K2NiF4-type HfSr2O4 by r²SCAN+rVV10 -> bulk modulus K 137 GPa
SnRh4Mn3 in No. 139 by r²SCAN (remark: metallic, and in good metals electrons carry most of the heat) -> B/G ratio 1.95, longitudinal sound velocity 5.48 km/s, transverse acoustic velocity 3.03 km/s, average speed of sound 3.37 km/s, Debye temp. 410 K, minimum lattice thermal conductivity κ_min 1.1 W/m-K
Ba4As2BrCl in No. 10 by r²SCAN+rVV10 -> electric field gradient (EFG) V_zz at bromine nuclei -3.49 ×10²¹ V/m², EFG asymmetry (Br) 0.10, Br NQCC (absolute value) 26.0 MHz, frequency of the uppermost Br NQR line 13.0 MHz, electric field gradient (EFG) V_zz at chlorine nuclei -1.31 ×10²¹ V/m², EFG asymmetry (Cl) 0.11
GaPd3Pt12 in No. 123, neutral palladium vacancy defect (Vac(Pd)) (site 2 of 2), supercell of 32 atoms by r²SCAN -> mean radial shift ⟨Δr⟩ of the defect's first neighbours (negative if inward) -0.047 angstrom, max. displacement of host atoms 0.081 angstrom
RhBO3 in No. 167 by the RPA on formation and cohesion (on r²SCAN's orbitals) -> cohesive energy in the random-phase approximation 5.46 eV atom⁻¹, E_f (RPA) -1.73 eV atom⁻¹
alpha-iron tetraphosphide, carbon incorporated on the phosphorus sublattice (C(P)), site multiplicity 4, Wyckoff letter e, coordinates 0.49 0.22 0.97 by r²SCAN with HSE06 band edges -> emission linewidth at 300 K for electron capture by the 0 charge state 0.34 eV
HfGe in Cmcm by r²SCAN -> interband ε_2 at 3 eV 14, interband ε_2 at 5 eV 14
GeP2Se6 in R3, at 600 K by r²SCAN+rVV10 -> median group velocity of heat-carrying phonons along the direction of highest thermal conductivity 1.8 km/s, κ-weighted median phonon lifetime for transport along the most conductive direction 9.0 ps
Rh3Ir in No. 123 by r²SCAN -> density of states N(E) averaged over approximately E_F ± 0.2 eV 1.139 states/eV per atom, average Fermi velocity 5.127 10⁵ m/s, directionally averaged bare plasma frequency 9.208 eV, bare in-plane plasma frequency ω_p,ab 9.311 eV, Drude plasma energy ħω_p along the c axis 8.999 eV, orientation-averaged ρλ product 3.911 10⁻¹⁶ Ω m²
CdZnLa2Cs2S6 in No. 38 by HSE06 -> calculated energy band gap 3.69 eV
Ba2ScAlSe5 in Cmc21 by HSE06 -> calculated minimum vertical gap between the valence and conduction bands 2.57 eV, calculated band gap with SOC 2.26 eV, calculated lowest direct energy gap with spin–orbit effects 2.44 eV
germanium(II) selenide (GeSe) in No. 166 by HSE06 -> calculated minimum vertical gap between the valence and conduction bands 1.49 eV; vs measured: GeSe (Pnma): smallest direct gap = 1.15 eV (single crystal, room-temperature absorption)
In2GeSe in I-42d by HSE06 -> calculated minimum vertical gap between the valence and conduction bands 0.39 eV, calculated band gap with SOC 0.30 eV, mass per unit volume 5.33 g/cm^3, energy relative to competing phases 20 meV atom⁻¹
CoSi3P3 in No. 4, (100) slab, half a layer of Si termination above P, from the bulk band edges by HSE06 -> surface ionization energy 5.80 eV
SnAs4Te7 in P-3m1, electrons by HSE06+SOC -> Seebeck coefficient at 600 K and a carrier concentration of 1e+19 cm⁻³ -82 uV/K, Seebeck coefficient at 600 K and a carrier concentration of 1e+20 cm⁻³ -122 uV/K
Ni3Zn2O8 in No. 12, CB electrons by r²SCAN+U+SOC (remark: The undoped crystal's own electrons and holes change the coefficient by 10 μV/K or more up to 10¹⁹ per cm³ at 900 K, and the second set's often at heavier doping and lower temperature too. Those values hang on the gap, and on giving electrons and holes the same relaxation time. HSE06 gives these bands a gap of 2.32 eV) -> maximum PF/τ at 300 K 25 ×10¹⁰ W/(m K² s), maximum PF/τ at 600 K 46 ×10¹⁰ W/(m K² s), maximum PF/τ at 900 K 52 ×10¹⁰ W/(m K² s)